Calculated properties

Task: estimate the hybrid DFT (HSE06) result for Hf$_2$RuN$_3$ in Immm, no. 71.
Answer: density of states within about 0.2 eV of the Fermi energy 0.186 states/eV per atom

Measurements on Fe (Im-3m) find an ordered moment of 2.2 μB (for Fe, by neutron scattering).
Task: estimate the OFR2 result for bcc iron.
Answer: density of states within about 0.2 eV of the Fermi energy 0.896 states/eV per atom, average Fermi velocity 4.160 10⁵ m/s, DOS spin polarization near E$_F$ 49.34 % and maximum local spin moment 2.157 Bohr magnetons

Task: estimate the HSE12s result for LaReSi$_2$ in Cmcm, no. 63.
Answer: density of states within about 0.2 eV of the Fermi energy 0.349 states/eV per atom

Q: What does SCAN give for CaAgCdSi$_2$ in I$\bar{4}$m2, no. 119?
A: The density of states within about 0.2 eV of the Fermi energy is 0.174 states/eV per atom.

Q: What does optB86b-vdW+SOC give for cubic Laves phase PuNi$_2$ (remark: doubtful: the average over energy may be far from the value at the Fermi level itself, and can even change the other way)?
A: The density of states within about 0.2 eV of the Fermi energy is 2.048 states/eV per atom.

Q: What does DFT (r2SCAN) give for TaTe$_2$Br$_2$ (110) in C2/m, no. 12 (thickness t = 11.1 Å)?
A: The density of states within about 0.2 eV of the Fermi energy is 0.436 states/eV per atom.

Task: estimate the DFT (PBEsol) result for a (10$\bar{1}$0) thin film of Hf$_2$Mn$_3$Fe (thickness ≈ 12 Å, indices referred to the ordered cell, Cr substituted for the outermost Mn) (remark: doubtful).
Answer: density of states within about 0.2 eV of the Fermi energy 1.031 states/eV per atom, DOS spin polarization near E$_F$ 1.09 % and maximum local spin moment 1.733 Bohr magnetons

Q: What does r2SCAN+rVV10+SOC give for IrRhZnAl in F$\bar{4}$3m, no. 216?
A: The density of states within about 0.2 eV of the Fermi energy is 0.242 states/eV per atom and the average Fermi velocity is 9.148 10⁵ m/s.